Calculated properties

## RbTaSCl4 (C2), +1% biaxial strain in the (010) plane
r²SCAN results
remark: without LO-TO splitting
ω$_{max}$(Γ): 499 cm-1

## Na$_3$CaYS$_4$ (P-43m)
PET-OMat-S (machine-learned potential) results
remark: without LO-TO splitting
ω$_{max}$(Γ): 311 cm-1

## titanium dioxide(B), +0.5% uniaxial strain along [001]
PBEsol results
remark: without LO-TO splitting
ω$_{max}$(Γ): 832 cm-1
expt.: TiO2 (C2/m): highest zone-centre phonon 857 cm⁻¹ (nanostructure, Raman spectroscopy)

## Pd$_2$RhAl (P4/mmm)
optB86b-vdW results
remark: without LO-TO splitting
ω$_{max}$(Γ): 251 cm-1

## Ba$_4$BiAsO$_8$ (Cmmm), +0.75% uniaxial strain along [100]
r²SCAN results
remark: without LO-TO splitting
ω$_{max}$(Γ): 660 cm-1

## B2 cesium bromide
revPBE results
remark: without LO-TO splitting
ω$_{max}$(Γ): 39 cm-1
expt.: highest zone-centre phonon 76.39 cm⁻¹ (measured phonon dispersion)

## Hg$_3$Sn$_3$S$_2$Te$_4$ (P4mm)
MACE-MPA-0 (machine-learned potential) results
remark: without LO-TO splitting
ω$_{max}$(Γ): 244 cm-1

## CdHg$_3$SeTe$_3$ (R3m)
Stillinger-Weber (force field) results
remark: without LO-TO splitting
ω$_{max}$(Γ): 217 cm-1